| formula | symmetry | system | functional | result | measured |
|---|---|---|---|---|---|
| Ag2BiAlS4 | Pmn21 | - | r²SCAN | elastic stiffness constant C11 111 GPa; elastic stiffness constant C12 48.6 GPa; elastic stiffness constant C13 51.2 GPa; elastic stiffness constant C22 51.7 GPa; elastic stiffness constant C23 25.2 GPa; elastic stiffness constant C33 69.2 GPa | - |
| InP/MgSe0.8125Te0.1875 on InP(110) | - | - | HSE06 + SOC | band offset VBM(InP) − VBM(MgSe0.8125Te0.1875) 0.748 eV; calculated energy gap of InP 1.384 eV; calculated energy gap of MgSe0.8125Te0.1875 2.955 eV | - |
| BaY6Si3B6O24F2 | P3m1 | electrons | r2SCAN + SOC | maximum S²σ/τ at 300 K 3.7 ×10¹⁰ W/(m K² s); maximum S²σ/τ at 600 K 8.3 ×10¹⁰ W/(m K² s); maximum S²σ/τ at 900 K 13 ×10¹⁰ W/(m K² s) | - |
| DyAl3Cl12 | P3112 | O_Cl, Wyckoff 6c, x = 0.28, y = 0.13, z = 0.38, in the chemical potential limit that most favors the defect | r2SCAN+rVV10 with HSE06 band edges | midgap formation energy 1.27 eV | - |
| film of I41md niobium arsenide (103) on P63mc cadmium bromide (0001) [4H polytype] | - | - | r2SCAN+rVV10 | closest atomic contact across the interface 3.57 Å; interface dipole (ID) 0.26 eV | - |
| R-3m NaInS2(10-11)/C2/c strontium metasilicate (100) heterojunction, lattice match 3 | - | - | r2SCAN+rVV10 with HSE06 band edges | band offset VBM(NaInS2) − VBM(SrSiO3) 1.90 eV; band offset CBM(NaInS2) − CBM(SrSiO3) -1.75 eV | - |
| B1 NaBr | - | (110) surface plane, NaBr-terminated, with NaBr beneath, from the bulk band edges | HSE | surface electron affinity (EA) 1.60 eV | NaBr (Fm-3m): surface electron affinity = 0.4 eV (experimental parameter quoted from the review by Poole et al.) |
| InAl5 | C2/m | - | r²SCAN | ħω_p 10.44 eV; rms Fermi velocity ⟨v_F²⟩^(1/2) 13.9 ×10⁵ m/s; figure of merit ρ0λ 6.62 ×10⁻¹⁶ Ω m²; minimum plasma frequency 10.30 eV; maximum Drude plasma frequency 10.63 eV; electrical resistivity times electron mean free path (ρ·λ) for transport along the best axis 6.48 ×10⁻¹⁶ Ω m² | - |
| LiCaYMgS4 | P2/m | - | DD-RSH-CAM with spin-orbit coupling | calculated bandgap 3.74 eV | - |
| Zn3BeSe4 | I-42m | - | r²SCAN | gravimetric heat capacity at constant volume (298 K) 0.350 kJ/(kg K) | - |
| TiPtSe4 | P2/m | - | rev-vdW-DF2 | electronic DOS in a window of about ±0.2 eV centered on the Fermi energy 0.330 states/eV per atom | - |
| ZrO2 | C2/m | (010) surface, 16.3 Å film | PET-MAD-S 1.6 (machine-learned potential) | surface energy γ 1.49 J/m² | ZrO2 (monoclinic, P21/c): mean surface energy = 3.4 J/m² (surface enthalpy, anhydrous surface, averaged over facets, calorimetry on nanoparticles) |
| Ca3ZnGa3 | C2/m | - | r²SCAN | shortest Ga–Ga distance 2.55 Å; shortest Zn–Ga bond length 2.58 Å; shortest Ca–Ga bond length 3.11 Å | - |
| SnS2 | Pnnm | using the PbS2 cell parameters | r2SCAN50 | calculated min. direct gap 3.186 eV | unstrained SnS2 (CdI2 type, P-3m1): smallest direct gap = 2.88 eV (single crystal, forbidden direct transitions, optical absorption) |
| Fe3O2(BO3) | Pbam | - | r2SCAN+U | VB1–VB2 splitting in the spin channel of the VBM 0.00 eV | - |
| LiTl2YBr6 | P21/c | - | r2SCAN+rVV10 | heat of formation -1.60 eV/atom | - |